Computed values

When monoclinic Se [C2/c] is calculated with rev-vdW-DF2, the ρ is 4.503 g/cm³, the average nearest-neighbour interatomic distance is 2.387 angstrom, the lattice parameter along the a axis is 13.88 angstrom, the lattice constant b is 10.61 angstrom, the unit cell dimension c is 8.611 angstrom and the β (conventional cell) is 113.2 °. In the lab, Se (grey, P3121) shows a density of 4.81 g/cm³.
When amorphous Zr$_{0.5}$Ti$_{0.36}$Bi$_{0.14}$O$_{x}$ is calculated with r2SCAN+rVV10 (remark: a learned potential made the glass), the mass density is 5.55 g/cm³.
We ran r²SCAN on monoclinic ordered BeHgSe$_{1.5}$S$_{0.5}$ [Pm] and found that its ρ is 6.559 g/cm³, its average nearest-neighbour interatomic distance is 2.293 angstrom, its lattice parameter along the a axis is 6.486 angstrom, its lattice constant b is 3.866 angstrom, its unit cell dimension c is 6.948 angstrom and its β (conventional cell) is 90.69 °.
We ran HSE06+D3 on bismuthinite (Bi2S3) [Pnma] and found that its ρ is 6.807 g/cm³, its average nearest-neighbour interatomic distance is 2.628 angstrom, its lattice parameter along the a axis is 11.42 angstrom, its lattice constant b is 3.964 angstrom, its unit cell dimension c is 11.08 angstrom and its mean interatomic distance between bismuth and its 3 nearest neighbouring atoms is 2.667 angstrom. Measurements on Bi2S3 (Pnma) find a density of 6.78 g/cm³ (orthorhombic, 298 K) and a = 11.269, b = 3.972, c = 11.129 Å (diffraction, on the paper's own axes).
We ran r2SCAN+rVV10 on amorphous Ta$_{0.85}$La$_{0.15}$O$_{x}$ (remark: a learned potential made the glass) and found that its mass density is 7.34 g/cm³.
When orthorhombic AcO$_{4}$V [Pnma] is calculated with r²SCAN, the ρ is 6.61 g/cm³, the formation energy with respect to competing phases is 45 meV atom⁻¹ and the cohesive energy is 6.52 eV/atom.
We ran r2SCAN+rVV10 on amorphous Si$_{0.5}$Ba$_{0.33}$Ti$_{0.17}$O$_{x}$ (remark: a learned potential made the glass) and found that its mass density is 3.864 g/cm³, its Young modulus is 57.171 GPa, its average cation coordination number is 5.464, its average bond length d$_{avg}$ is 2.245 angstrom and its energy of formation is -3.188 eV/atom.
When olivine-type CoO$_{4}$P is calculated with r2SCAN+U, the ρ is 3.82 g/cm³ and the formation energy with respect to competing phases is 53 meV atom⁻¹.